DFT results

compound & symmetry & system & functional & remark & result \\
\hline
Tm5Ir4Si10 & P4/mbm & - & r²SCAN & - & average QTAIM charge of Tm 1.65 e; average QTAIM charge of Ir -2.17 e; average QTAIM charge of Si 0.05 e \\
Pd$_{4}$PtFeMn$_{4}$ & P4mm & - & HSE06 & not the ground state & mean atomic volume 15 Å3/atom \\
LaPSe & Pnma & - & HSE06 & - & computed minimum direct energy gap 1.25 eV; computed band gap including spin-orbit coupling 0.94 eV \\
PbFrF$_{3}$ & R3c & - & r²SCAN & - & electric field gradient V$_{zz}$ at Fr -0.33 ×10²¹ V/m²; EFG asymmetry parameter η at the Fr site 0.00; electric field gradient V$_{zz}$ at Pb -7.83 ×10²¹ V/m²; EFG asymmetry parameter η at the Pb site 0.00; electric field gradient V$_{zz}$ at F 4.71 ×10²¹ V/m²; EFG asymmetry parameter η at the F site 0.04 \\
GaSe$_{3}$ & P$\bar{1}$ & - & HSE06 & - & computed electronic band gap 2.5 eV \\
Gd$_{4}$O$_{7}$BCl & P2$_{1}$/c & - & PBEsol ΔSCF, scaled to measurement & - & est. first 4f-to-5d transition energy of Ce(III) in absorption 3.17 eV \\
Al$_{2}$Y$_{6}$O & Fm$\bar{3}$m & (111) facet, t$_{film}$ = 10.9 Å & HISS & doubtful: it includes the strain energy of another functional's geometry & surface energy γ 1.1 J m-2 \\
rhombohedral Rb$_{2}$LiAg$_{3}$F$_{12}$ & R$\bar{3}$ & - & r²SCAN & - & mean atomic volume 15 Å3/atom \\
Ir$_{2}$MnTi & P4/mmm & - & r²SCAN & - & theoretical density 14.14 g/cm^3; signed distance to the hull of all other phases (positive above) -54 meV atom⁻¹; E$_{coh}$ per atom 6.32 eV atom⁻¹; density of states at the Fermi level 0.31 per eV per atom \\
Ca3Rh2Ga4 & C2/m & - & r²SCAN & - & average QTAIM charge of Ca 1.37 e; average QTAIM charge of Rh -1.13 e; average QTAIM charge of Ga -0.47 e \\
wurtzite MgSe & P6$_{3}$mc & uniaxial strain ∥ [11$\bar{2}$0]: -0.75% & r²SCAN & - & average lateral strain 0.257 % \\
InCu$_{2}$GdO$_{4}$ & P$\bar{3}$m1 & - & r²SCAN & - & Bader volume averaged over Gd sites 14.3 Å^3; Bader volume averaged over Cu sites 18.7 Å^3; Bader volume averaged over In sites 12.8 Å^3; Bader volume averaged over O sites 13.7 Å^3 \\
SnPd$_{4}$Y$_{3}$ & Pm & - & r²SCAN & - & imaginary part of the interband dielectric function at 0.5 eV 74; imaginary part of the interband dielectric function at 0.75 eV 47; imaginary part of the interband dielectric function at 1 eV 35; imaginary part of the interband dielectric function at 1.25 eV 26; imaginary part of the interband dielectric function at 1.5 eV 21; imaginary part of the interband dielectric function at 2 eV 15 \\
Sn$_{5}$PbBr$_{12}$ & C2/m & - & r²SCAN+rVV10 & - & hull distance 50 meV atom⁻¹; E$_{coh}$ per atom 2.94 eV atom⁻¹; theoretical density 4.78 g/cm^3; DFT+SOC formation energy -0.793 eV atom⁻¹ \\
Ni$_{2}$AgS$_{4}$ & Fd$\bar{3}$m & - & r²SCAN & - & mean atomic volume 17 Å3/atom \\
Ir$_{4}$Sr$_{11}$O$_{24}$ & I4$_{1}$/a & T/K = 300 & r²SCAN & - & phonon frequency at which cumulative κ$_{lat}$ reaches 50% of the total 30 cm-1; phonon frequency at which cumulative κ$_{lat}$ reaches 90% of the total 134 cm-1 \\